compound  space group  system  functional  remark  result  observed
ScSi (111) contact on SiC (110) (F4̄3m)  -  -  r²SCAN+rVV10 with HSE06 band edges  this method failed a lab check: a barrier's change between two metals on one substrate  Schottky barrier Φ_n 0.69 eV; Schottky barrier Φ_p 1.54 eV  -
VNiRuGe  I4̄m2  -  r²SCAN  metallic, and in good metals electrons carry most of the heat  bulk/shear modulus ratio 3.40; v_l 5.90 km/s; shear-wave speed c_s 2.71 km/s; average sound velocity 3.06 km/s; Debye temperature 390 K; minimum lattice thermal conductivity κ_min 1.2 W m⁻¹ K⁻¹  -
V₅Mo₂Ir  I4/mmm  -  r²SCAN  metallic, and in good metals electrons carry most of the heat  bulk/shear modulus ratio 2.33; v_l 6.36 km/s; shear-wave speed c_s 3.32 km/s; average sound velocity 3.72 km/s; Debye temperature 462 K; minimum lattice thermal conductivity κ_min 1.3 W m⁻¹ K⁻¹  -
MgO  Fm-3m  -  r²SCAN  -  V/N 9.2 A^3/atom  volume 9.44 Å³/atom (diffraction)
Sr₃NiPtO₆  R3̄c  -  r²SCAN+U  -  mean Bader effective charge Q_B of Sr 1.60 e; mean Bader effective charge Q_B of Ni 1.23 e; mean Bader effective charge Q_B of Pt 1.45 e; mean Bader effective charge Q_B of O -1.25 e  -
Y₆AsTe₃S₂  C2/m  -  r²SCAN+rVV10  -  bandwidth of hyperbolic dispersion 0.75 eV; mean imaginary part of the interband dielectric function from 800 to 2500 nm 20  -
Au2AgNiIn2  C2  +1% biaxial strain in the (010) plane  PBEsol+DMFT  -  calculated band-gap energy 0.00 eV  -
Ti4TaCo  Cmmm  -  r²SCAN  -  net magnetization 0.15 T; spin polarisation P(E_F) -3 %  -
CaTiTeO6  P312  Ca on Ti's site  r²SCAN with HSE06 band edges  further charges may be stable  full width at half maximum of the emission band at 300 K for electron capture at charge -1 0.72 eV  -
Al₂P₂SnO₈  P3̄  -  rev-vdW-DF2  -  V/N 17.0 A^3/atom  -
La₆Pt₂Sn  Immm  -  r²SCAN  -  La 5d orbital occupancy per atom 2.1; mean energy of the filled lanthanum 5d states measured from the Fermi level -1.72 eV; La 4f orbital occupancy per atom 0.1; mean energy of the filled lanthanum 4f states measured from the Fermi level -1.76 eV; Pt 5d orbital occupancy per atom 8.8; mean energy of the filled platinum 5d states measured from the Fermi level -3.69 eV  -
Sc₄S₃  Cmmm  selenium on the sulfur site (Se_S) (site 1 of 2), 1 in 12  HSE06  -  mean density of states in a window of roughly ±0.4 eV centred on E_F 0.432 states/eV per atom  -
InGaZnO₄ glass  -  magnesium interstitial (Mgᵢ), mean over sites  r²SCAN  the same calculation in HSE06 failed its lab check; a learned potential made the glass; only 1 of 6 sites gave a value  transition level (2+/0) above E_v 2.18 eV  -
TiNiGa  P6̄2m  (101̄0) slab, 5.8 Å film  PBEsol  -  mean density of states in a window of roughly ±0.2 eV centred on E_F 1.225 states/eV per atom  -
CdGa₄As₄S  R3m  antisite sulfur on the arsenic sublattice (S_As), site 3a at 0 0 0.05, in the growth that favours it most  r²SCAN with HSE06 band edges  -  formation energy with the Fermi level at midgap 0.25 eV  -
Hf₃La in contact with HfO₂  -  -  r²SCAN  a learned potential made the glass  work function of the separated electrode 2.927 eV; unrelaxed work of separation 3.268 J m⁻²  -
AgCd₂AlS₄  I4̄2m  dysprosium on the cadmium site (Dy_Cd), in the growth that favours it most  r²SCAN with HSE06 band edges  -  formation energy (charge +1, Fermi level at VBM) -0.37 eV; formation energy (charge 0, Fermi level at VBM) 2.06 eV  -
Ba₃IrO₆  -  (010)-oriented film, about 12 Å thick (on the ordered crystal's own axes), with S for the outermost O  PBEsol  -  calculated band-gap energy 0.00 eV  -
NbCuNi₆  Cmmm  -  r²SCAN+rVV10  -  E_form -0.05 eV atom⁻¹  -
K₂NaBP₂  C2/m  -  r²SCAN+rVV10  -  V_zz(Na) 0.45 ×10²¹ V/m²; sodium electric field gradient (EFG) asymmetry parameter 0.88; unsigned quadrupole coupling constant (QCC) of Na 1.14 MHz; Na NQR frequency ν_NQR (highest line) 0.640 MHz  -
YCuOS  R-3m  -  SevenNet-l3i5 (machine-learned potential)  without LO-TO splitting  ω_max(Γ) 439 cm-1  -
MgSO4  Pnma  -  r²SCAN  -  RMS atomic displacement (O, a axis, 298 K) 0.092 Å; b-axis RMS displacement of O at 298 K 0.094 Å; square root of the c-axis mean-square displacement (MSD) of O at 298 K 0.093 Å  -
Ba₆AlSnSb  P6̄  -  PBEsol  -  E_form -0.55 eV atom⁻¹  -
Tl₃PbPu₂Te₆  C2/m  -  r²SCAN+rVV10  -  DOS(E_F) (with SOC) 0.43 per eV per atom  -
ordered In₀.₇₅Al₀.₂₅As₀.₇₅Sb₀.₂₅  R3m  -  PBEsol  -  E_form -0.16 eV atom⁻¹  -
KLaS2  R-3m  -  r²SCAN+rVV10 and r²SCAN  -  average energy of the polar longitudinal-optic modes 35 meV  -
MgAgAs-type LuNiSb  -  -  HSE06+SOC  -  intrinsic electron or hole concentration at 300 K 6.3e+16 cm⁻³; intrinsic electron or hole concentration at 600 K 3.5e+18 cm⁻³; intrinsic electron or hole concentration at 900 K 1.7e+19 cm⁻³  -
C32H16O6  P21/c  -  r²SCAN+D3(BJ)  -  lowest zone-center optical phonon frequency (negative if imaginary) 13.39 cm-1  -
Ca₅Ge₂P₆  Pbam  at 300 K  r²SCAN  -  cubic force at classical thermal amplitudes (% of harmonic) 19; Γ_4ph as a percentage of Γ_total for heat-carrying phonons 5; percentage of lattice thermal conductivity from wave-like tunnelling 8  -
TiMoNi₄Ag₂  P4̄m2  -  HSE06  -  mean density of states in a window of roughly ±0.2 eV centred on E_F 0.289 states/eV per atom; degree of spin polarisation around E_F 64.27 %; largest local spin magnetic moment μ_spin 2.307 Bohr magnetons  -
Ba₂FeNi₂N₂  Cmce  -  r²SCAN  -  maximum magnetic moment on an individual atom 2.45 Bohr magnetons; net magnetization 0.00 T; Fermi-level spin polarization magnitude 0.00 %; energy change from FM to the most stable non-FM ordering -11 meV per magnetic atom  -
TaC (100) contact on TlAlF₄ (001)  -  -  r²SCAN+rVV10 with HSE06 band edges  this method failed a lab check: a barrier's change between two metals on one substrate  Schottky barrier Φ_n 1.82 eV; Schottky barrier Φ_p 3.45 eV  -